| formula | space group | case | theory | remark | result | measured |
|---|---|---|---|---|---|---|
| (1 0 0) ScC surface | Pnma | top layer Sc, then Sc and 4 C | DFT-r2SCAN | - | surface relaxation Δz of the outer Sc atoms (relative to the slab center, outward positive) -0.23 angstrom | - |
| NaTl2RhF6 | Fm-3m | - | DFT-r2SCAN | - | electron effective mass 1.20 m0 | - |
| MgHf2Au6 | C2/m | - | DFT-r2SCAN | - | N(E_F) with SOC 0.33 per eV per atom | - |
| AgW/a-HfSiO4 interface | - | - | r2SCAN with HSE06 band edges | a learned potential made the glass; doubtful | p-type Schottky barrier 4.572 eV | - |
| Ba2Au4Ga3Si | P-4m2 | - | DFT-r2SCAN | - | ε_2 at 3 eV excluding the intraband (Drude) term 6.7; ε_2 at 5 eV excluding the intraband (Drude) term 6.4 | - |
| CuPt-ordered InGaP2 | - | missing phosphorus atom, on the 3a site, fractional coordinates 0, 0, 0.62 | r2SCAN with HSE06 band edges | - | (+/0) thermodynamic transition level above the valence band edge 0.87 eV; (+/0) thermodynamic transition level below the conduction band edge 0.62 eV; (0/-) thermodynamic transition level above the valence band edge 1.03 eV; (0/-) thermodynamic transition level below the conduction band edge 0.45 eV | - |
| pyrite-type PdAs2 (100)/face-centered cubic Au (111) junction | - | - | r2SCAN+rVV10 | - | work of separation W_sep 1.72 J/m²; shortest distance across the interface 2.44 angstrom; Φ(film) − Φ(substrate) -0.0994 eV | - |
| Y3SiTe2 | Immm | - | r2SCAN+rVV10 | - | average volume per atom 27.8 Å^3/atom | - |
| (1 1 2) HfZr3O8 surface | I-42m | top layer 2 O, then 2 O and HfZr3, from the bulk band edges | DFT-HSE06 | - | E_vac − E_VBM 8.22 eV | - |
| Sc5In2Si2 | Cmce | - | DFT-r2SCAN | - | reflectance at 450 nm 46 %; reflectance at 550 nm 48 %; reflectance at 633 nm 52 %; reflectance at 650 nm 52 % | - |
| α-Fe2O3 | - | - | rigid-ion Morse (force field) | - | average volume per atom 9.5 Å^3/atom | volume = 10.09 Å³/atom (diffraction) |
| LaPO4 | Pnma | - | DFT-r2SCAN | - | per-atom electron population of the occupied La(5d) states 1.0; lanthanum 5d band centre (filled states only, valence band top at zero) -3.31 eV; per-atom electron population of the occupied La(4f) states 0.2; lanthanum 4f band centre (filled states only, valence band top at zero) -2.17 eV; per-atom electron population of the occupied P(3p) states 1.0; phosphorus 3p band centre (filled states only, valence band top at zero) -4.90 eV | - |